First-principles data

vistepite (SnMn4H2Si4B2O18) was studied in r2SCAN+U, where its calculated minimum direct energy gap equals 3.59 eV and its calculated energy gap including spin-orbit interaction equals 3.51 eV.

Within HSE06, CoF2 (Pnma, No. 62) is found to have a calculated minimum direct energy gap of 5.13 eV.

Within r2SCAN, Ag2NpO10P2 (C2/m, No. 12) is found to have a calculated minimum direct energy gap of 0.37 eV and a calculated energy gap including spin-orbit interaction of 0.25 eV.

Within HSE06, Cu2Mn3Cr(PO4)6 (P1) is found to have a calculated minimum direct energy gap of 2.17 eV.

Within HSE06, YAsO3 (Pnma, No. 62) is found to have a calculated minimum direct energy gap of 4.24 eV, a volumetric mass density of 5.10 g cm⁻³ and a ΔE vs. competing phases of 85 meV atom⁻¹.

C15H12F2N4O (P-1) was studied in HSE06, where its calculated minimum direct energy gap equals 3.53 eV and its calculated energy gap including spin-orbit interaction equals 3.49 eV.

Measurements on BiOF (P4/nmm) find a band gap of 3.64 eV. Within r2SCAN+D4, BiOF (Pnma) is found to have a calculated minimum direct energy gap of 3.94 eV.

Within HSE06, SnPrNaSe3 (P3m1, No. 156) (remark: 4f levels left out) is found to have a calculated minimum direct energy gap of 2.18 eV and a calculated energy gap including spin-orbit interaction of 1.60 eV.

Within r2SCAN+rVV10, RbInBr2 (Pmmn) is found to have a calculated minimum direct energy gap of 2.85 eV.

Al2Ca3O6 (R-3, No. 148) was studied in HSE06, where its calculated minimum direct energy gap equals 4.99 eV.

Within HSE06, HgPbK2Br6 (R3, No. 146) is found to have a calculated minimum direct energy gap of 2.82 eV, a calculated energy gap including spin-orbit interaction of 2.03 eV and a calculated smallest direct gap including spin–orbit coupling (SOC) of 2.65 eV.

Within HSE06, IrSb3S6 (P21/m) is found to have a calculated minimum direct energy gap of 1.34 eV, a calculated energy gap including spin-orbit interaction of 1.26 eV and a calculated smallest direct gap including spin–orbit coupling (SOC) of 1.31 eV.

C4H7N7O4 (P-1, No. 2) was studied in HSE06, where its calculated minimum direct energy gap equals 2.97 eV and its calculated energy gap including spin-orbit interaction equals 2.82 eV.

Within HSE06, Cs2BeTiS4 (Fddd) is found to have a calculated minimum direct energy gap of 3.20 eV and a calculated energy gap including spin-orbit interaction of 3.20 eV.

When HoNiSb (F-43m) is measured, the band gap is 0.15 eV (thermal activation gap). Within HSE06, HoNiSb (F-43m) (remark: 4f levels left out) is found to have a calculated minimum direct energy gap of 1.54 eV, a calculated energy gap including spin-orbit interaction of 0.43 eV and a calculated smallest direct gap including spin–orbit coupling (SOC) of 1.46 eV.

VTl2CsSe4 (I-42m, No. 121) was studied in HSE06, where its calculated minimum direct energy gap equals 2.40 eV, its calculated energy gap including spin-orbit interaction equals 2.36 eV and its calculated smallest direct gap including spin–orbit coupling (SOC) equals 2.36 eV.